Task: estimate the PET-OMAD-S (machine-learned potential) result for vacancy-ordered double perovskite Cs2SnCl6 (Fm-3m).
Answer: volume 30.8 Å³/atom
Measurements on it find a volume of 30.77 Å³/atom (diffraction).